With r2SCAN, we obtain for Zr3RuAl3Si2 (P-62m, no. 189) a reflectance (450 nm) of 53 %, a reflectance (550 nm) of 48 %, a reflectance (633 nm) of 51 % and a reflectance (650 nm) of 52 %. With HSE06, we obtain for ordered CsSbTe0.5S1.5 (P-1, no. 2) a calculated band gap of 2.0 eV. Calculations on PbSe (lead(II) selenide) (Cm, no. 8) (evaluated at temperature T = 300 K) with r²SCAN+rVV10 yield a median free path (heat carriers) of 12 nm, a median speed (heat carriers) of 1.2 km/s and a median lifetime (heat carriers) of 9.1 ps. Calculations on Sb4SiSe7S (R3m, no. 160) with PBEsol+D3 (remark: doubtful) yield a mean electron mass of 0.20 m_e. With HSE06 + SOC, we obtain for electrons in GeAsSe (Pnna, no. 52) a highest power factor over relaxation time (300 K) of 18 ×10¹⁰ W/(m K² s), a highest power factor over relaxation time (600 K) of 37 ×10¹⁰ W/(m K² s) and a highest power factor over relaxation time (900 K) of 45 ×10¹⁰ W/(m K² s). With Stillinger-Weber (force field), we obtain for ordered Cd0.75Zn0.25S0.75Te0.25 (P3m1, no. 156) (ε_biax = +1.5% in the (0001) plane) a volume of 26 Å³/atom. Calculations on ordered W5Ge0.5Si2.5 (I422, no. 97) with r2SCAN yield a resistivity times mean free path along worst axis of 18.3 ×10⁻¹⁶ Ω m². With r2SCAN, we obtain for AuGeAs2 (C2/m) (+1.5% biaxial strain in the (010) plane, other dimensions held) (remark: without LO-TO splitting) a top optical phonon of 255 cm-1. With r2SCAN, we obtain for Ca2La2Ru (P4/mmm) a states at the Fermi level of 0.74 per eV per atom. With r²SCAN+SOC, we obtain for Na2ScInCl6 (R3, no. 146) an energy of formation of -2.0 eV/atom. Calculations on AuIn2 (Fm-3m, no. 225) with r2SCAN yield a wavelength (dip in reflectance) of 690 nm and a reflectance (dip in reflectance) of 55 %. With r²SCAN+U+rVV10, we obtain for Rb3Tl3CoBr8 (R-3m, no. 166) an energy above hull of 73 meV/atom, a density of 4.51 g/cm³ and a formation energy with spin-orbit coupling of -1.222 eV/atom. With r2SCAN, we obtain for Sr3PdO4 (Pmm2, no. 25) a calculated band gap of 0.4 eV. With PET-MAD-S 1.6 (machine-learned potential), we obtain for Zr3Ge4 (Cmcm, no. 63) (ε_biax = +1% in the (100) plane) an energy relative to the unstrained cell of 2.308 meV/atom and a mean in-plane stress, positive in tension of 1.968 GPa. Calculations on Ta5GeSi2 (I4/mcm, no. 140) with r2SCAN yield a plasma frequency of 3.99 eV, a rms Fermi velocity of 5.21 ×10⁵ m/s, a resistivity times mean free path of 16.9 ×10⁻¹⁶ Ω m², a lowest plasma frequency of 3.92 eV, a highest plasma frequency of 4.12 eV and a resistivity times mean free path along best axis of 16.0 ×10⁻¹⁶ Ω m². With r²SCAN+rVV10, we obtain for K2SBr6 (Fm-3m) a field gradient Vzz (K) of 0.00 ×10²¹ V/m², a field gradient Vzz (S) of 0.00 ×10²¹ V/m², a field gradient Vzz (Br) of 52.3 ×10²¹ V/m², a field gradient's asymmetry (Br) of 0.00, a quadrupole coupling size (Br) of 391 MHz and a highest NQR line (Br) of 195 MHz. With r²SCAN with HSE06 band edges, we obtain for La on C's site in 3C-SiC (F-43m) (remark: further charges may be stable) a transition level below conduction band (+3/+2) of 1.22 eV, a transition level above valence band (+2/+1) of 1.86 eV, a transition level below conduction band (+2/+1) of 0.37 eV, a transition level above valence band (+1/0) of 1.91 eV and a transition level below conduction band (+1/0) of 0.32 eV. With r²SCAN with HSE06 band edges, we obtain for indium incorporated on the tin sublattice in BaSn2O3 (C2/c, no. 15) (Δμ at the growth limit of lowest defect ΔHf) a formation energy with Fermi level at valence band top (charge +1) of 0.85 eV, a formation energy with Fermi level at valence band top (charge 0) of 0.68 eV and a formation energy with Fermi level at valence band top (charge -1) of 1.31 eV. Calculations on Tl3ErSc2Se6 (C2/m, no. 12) with r²SCAN+rVV10 yield an energy of formation of -1.5 eV/atom. With r2SCAN, we obtain for a (010)-oriented surface of Sr2AgGe2 (C2/m, no. 12) (t_film = 9.3 Å) a mean distance to the nearest neighbour of 2.780 Å, a distance between the film's outermost nuclei of 7.063 Å and a shortest distance between two atoms of 2.385 Å. Calculations on V2O5 (vanadia) (C2/m, no. 12) with r²SCAN+rVV10 yield a density of 3.50 g/cm³, an energy above competing phases of 15 meV/atom and a cohesive energy of 5.94 eV/atom. As measured, V2O5 (Pmmn) has a cohesive energy of 5.56 eV per atom. As measured, V2O5 (rhombic, Pmmn) has a density of 3.357 g/cm³ (291 K). With WC, we obtain for L12 Fe3Pt (Pm-3m, no. 221) a net moment of 2.0 μB/atom. In the lab, it shows a saturation moment per atom of 2.15 μB. Calculations on LiTeF5 (Cc, no. 9) with r2SCAN yield a calculated least direct gap with spin-orbit coupling of 6.16 eV. Calculations on Cs2Ce2PaS6 (C2/m, no. 12) with r²SCAN+rVV10 yield a net moment of 0.3 μB/atom.